Calculated properties

crystal  space group  system  theory  result  expt.
TiWC  I-4m2  -  PBEsol  formation enthalpy -0.42 eV atom⁻¹  -
Lu2O2Te  P-3m1, no. 164  -  r²SCAN+rVV10  D_calc 9.60 g cm⁻³; signed distance to the hull of all other phases (positive above) 78 meV per atom; crystal binding energy relative to isolated atoms 6.61 eV atom⁻¹  -
Li3LaBi2  P-3m1, no. 164  -  HSE06 with spin-orbit coupling  E_inv (HSE06, negative for inverted bands) 0.57 eV; HSE06 band gap including spin–orbit coupling 0.00 eV; HSE06 topological band gap 0.00 eV  -
Cd2MgS3  I-4m2  -  PET-MAD-S 1.6 (machine-learned potential)  formation enthalpy -1.11 eV atom⁻¹  -
zinc blende mercury telluride  -  at 2 GPa  PBEsol  bulk modulus K 52 GPa  HgTe (F-43m) at ambient pressure: bulk modulus 42.3 GPa
LaPt4B  P6/mmm, no. 191  -  r2SCAN  D_calc 15.39 g cm⁻³; crystal binding energy relative to isolated atoms 6.36 eV atom⁻¹; Fermi-level density of states 0.28 per eV per atom  -
In4Sb3N  P-43m, no. 215  -  PBEsol  D_calc 6.050 g cm⁻³; mean distance to the closest neighbouring atom 2.461 Å; a-axis lattice constant 6.128 Å; average nearest-neighbor distance around Sb (CN = 4) 2.815 Å; average nearest-neighbor distance around N (CN = 4) 2.249 Å  -
inverse spinel copper ferrite  Imma, no. 74  -  r²SCAN+rVV10  largest local moment 3.78 Bohr magnetons; net magnetization 0.16 T; lowest energy among non-FM spin configurations, referenced to FM -217 meV per magnetic atom  CuFe2O4 (phase not stated): saturation magnetisation 0.17 T (saturation)